{"compound": "HfZr2Ga2", "space_group": "P4/mbm", "method": "r2SCAN meta-GGA", "E_form [eV/atom]": -0.6}
{"compound": "LiCdSb", "space_group": "F-43m", "system": "temperature: 300, grain: 50", "method": "Boltzmann equation in r2SCAN", "average lattice thermal conductivity at 300 K from the Boltzmann transport equation with r2SCAN [W/m·K]": 4.01, "lattice contribution to the thermal conductivity κ_lat (300 K, 50 nm grains, r2SCAN) [W/m·K]": 1.9, "lab value": "thermal conductivity = 3.2 W/(m K) (polycrystal, 303 K, less the electrons' part, laser flash)"}
{"compound": "Fe4B", "space_group": "P4/mbm", "system": "j: 0.4, double counting: fixed, kelvin: 600", "method": "PBEsol+DMFT at 600 K with J = 0.4 eV and a fixed double counting", "share of the density of states projected onto magnetic ions at the poorer gap edge in dynamical mean-field theory (0 if there is no gap or a wide band sets it) [%]": 0.0}
{"compound": "Al1 Ga1 In1 P3", "space_group": "#156", "method": "GGA-PBEsol", "electron effective mass m* [mₑ]": 0.13}
{"compound": "B2 O6 Sr1 Ti1", "space_group": "#167", "method": "HSE06 hybrid DFT", "calculated minimum direct band gap [eV]": 4.96}
{"compound": "Mo1 Tc2 Zr1", "space_group": "#225", "method": "r2SCAN, for the best-conducting or the mean polarisation", "first plasmon energy Ep (best-conducting or mean polarisation) [eV]": 11.01}
{"compound": "Si1 Ta1 W1", "space_group": "#46", "method": "GGA-PBEsol", "cell volume per atom [Å³ per atom]": 15}
{"compound": "Ge1 Si9", "space_group": "#160", "system": "-2% uniaxial strain parallel to [1-100]", "method": "GGA-PBE", "remark": "doubtful: the gap is so narrow that the bands may be inverted", "electron effective mass m* [mₑ]": 0.28}
{"compound": "Ti2CuGa", "space_group": "I4/mmm", "method": "MACE-MPA-0 (machine-learned potential)", "wavenumber of the lowest-lying optical phonon at the Brillouin zone centre (negative if imaginary) [cm⁻¹]": 129.3}
{"compound": "antifluorite Na2Te", "system": "-0.8% uniaxial strain parallel to [110]", "method": "PET-OMat-S (machine-learned potential)", "cell volume per atom [Å³ per atom]": 33, "lab value": "unstrained Na2Te (Fm-3m): volume = 32.60 Å³/atom (diffraction)"}
{"compound": "GaN: GaN with 1 Mg, 2 O and 1 H added, and 1 N removed, in charge state −2, structure bc24a8", "method": "PBEsol", "energy relative to the starting structure [eV]": -1.78}
{"compound": "Be4OI6", "space_group": "R3", "method": "r2SCAN+rVV10", "cell volume per atom [Å³ per atom]": 30}
{"compound": "Ir2 Sn2 Zn1", "space_group": "#164", "method": "r2SCAN meta-GGA", "calculated density [g/cm³]": 12.62, "cohesive energy (E_coh) [eV/atom]": 4.68, "N(EF) [per eV per atom]": 0.36}
{"compound": "Ni1 Si2", "space_group": "#225", "system": "at a pressure of 15 GPa", "method": "GGA-PBE", "mean density of states in a window of roughly ±0.2 eV centred on EF [states/eV per atom]": 0.288, "mean Fermi velocity ⟨vF⟩ [10⁵ m/s]": 6.254}
{"compound": "N2 Na1 Sb1", "space_group": "#166", "method": "r2SCAN meta-GGA", "cell volume per atom [Å³ per atom]": 13}
{"compound": "KLiGeF6", "space_group": "P312", "method": "HSE06 hybrid DFT", "calculated energy gap [eV]": 8.9}
{"compound": "BiInSe2", "space_group": "R-3m", "method": "r2SCAN+rVV10", "E_form [eV/atom]": -0.4}
{"compound": "Hg1 K2 Se2", "space_group": "#72", "system": "without spin polarization", "method": "r2SCAN+rVV10", "calculated density [g/cm³]": 4.55, "cohesive energy (E_coh) [eV/atom]": 2.58}
{"compound": "Co4 Ge3 Zn3", "space_group": "#139", "method": "r2SCAN meta-GGA", "calculated density [g/cm³]": 8.40, "cohesive energy (E_coh) [eV/atom]": 3.53, "N(EF) [per eV per atom]": 0.24}
{"compound": "K8 Se3 Te1", "space_group": "#221", "method": "PBEsol+D3(BJ)", "Hill shear modulus [GPa]": 8.74, "Young's modulus E in the Hill approximation [GPa]": 23.17, "maximum phonon frequency at Γ (simulation cell) [cm⁻¹]": 170.8, "ΔH_mix relative to K2Te (Fm-3m) and K2Se (Fm-3m) [meV per atom]": 6.956, "Poisson's ratio (Hill)": 0.326, "longitudinal sound speed in the polycrystalline material [km s⁻¹]": 3.603}
{"compound": "Gd1 Ge1 Pt1", "space_group": "#187", "method": "r2SCAN meta-GGA", "calculated density [g/cm³]": 11.59, "cohesive energy (E_coh) [eV/atom]": 5.67, "N(EF) [per eV per atom]": 0.50}
{"compound": "Mn2 Rh4 Sb1 Sn1", "space_group": "#166", "method": "r2SCAN meta-GGA", "calculated density [g/cm³]": 10.28, "cohesive energy (E_coh) [eV/atom]": 4.80, "N(EF) [per eV per atom]": 0.34}
{"compound": "Na1 O5 Si1 V1", "space_group": "#15", "system": "compare: mixture", "method": "LDA against the same mixture", "E(compound) − E(competing-phase mixture) in DFT-LDA [meV per atom]": 5}
{"compound": "NaAlSi3O8", "space_group": "P-1", "method": "HSE06 hybrid DFT", "E_form [eV/atom]": -2.9, "lab value": "formation enthalpy = -3921.6 kJ/mol (high albite, 298.15 K)"}